Simulation summary

r²SCAN predicts that LaMnSiN3 [#12] has a maximum local magnetic moment of 3.79 μB, a saturation magnetization of 0.00 T and a lowest energy among non-FM spin configurations, referenced to FM of -223 meV per magnetic atom.

GGA-PBE predicts that W2Ni3Os3 [#31] has a theoretical density of 17.24 g/cc, an E_hull (compound itself excluded from the hull) of 16 meV atom⁻¹, an atomisation energy per atom of 7.11 eV/atom and a total density of states (TDOS) at EF of 0.66 per eV per atom.

WC predicts that CuAlTi2O6 [#146] (remark: doubtful: it includes the strain energy of another functional's geometry) has a formation energy per atom of -2.73 eV/atom.

r²SCAN gives rock-salt ZnTe a formation energy per atom of -0.23 eV/atom. When ZnTe (F-43m) is measured, the formation enthalpy is -28.1 kcal/mol, or -0.609 eV/atom (298 K).

rSCAN predicts that marcasite-type FeSe2 [#58] (remark: doubtful: it includes the strain energy of another functional's geometry) has a formation energy per atom of -0.29 eV/atom. As measured, FeSe2 (Pnnm) has a formation enthalpy of -109 kJ/mol (at 298 K).

r2SCAN+rVV10 gives a (111)-oriented PtPbBi surface [#216] a surface energy of 0.65 J/m2.

GGA-PBE gives Cd2STe [#166] a volume of 24.9 Å³ per atom.

r²SCAN gives ScV2B4C [#194] (spin-restricted) a calculated band gap of 0.00 eV.

vdW-DF3-opt2 gives HoPt4Au2Hg [#139] a theoretical density of 18.50 g/cc and a total density of states (TDOS) at EF of 0.294 per eV per atom.

MACE-MPA-0 (machine-learned potential) gives Sc3Al2N5 [#12] a lowest optical-branch frequency at the BZ center (negative for an imaginary mode) of 129.2 1/cm.

r2SCAN+rVV10 predicts that CsBi5S8 [#12] has a theoretical density of 5.94 g/cc, an E_hull (compound itself excluded from the hull) of 27 meV atom⁻¹ and an atomisation energy per atom of 3.30 eV/atom.

r2SCAN+rVV10 gives NaAgI2 [#122] a volume of 34.3 Å³ per atom.

r²SCAN predicts that B2 NiAl [Pm-3m] (at 5 GPa) has a volume of 11.4 Å³ per atom. In the lab, NiAl (Pm-3m) at ambient pressure shows a volume of 11.96 Å³/atom (diffraction).

HSE predicts that CsPbSb [#44] has a calculated band gap of 0.90 eV.

GGA-PBE predicts that ZrNi4P2 [#136] has a magnetization M of 0.00 μB/atom.

r²SCAN gives Sc3RhC4 [C2/m] a volume of 11.6 Å³ per atom. When it is measured, the volume is 11.55 Å³/atom (diffraction).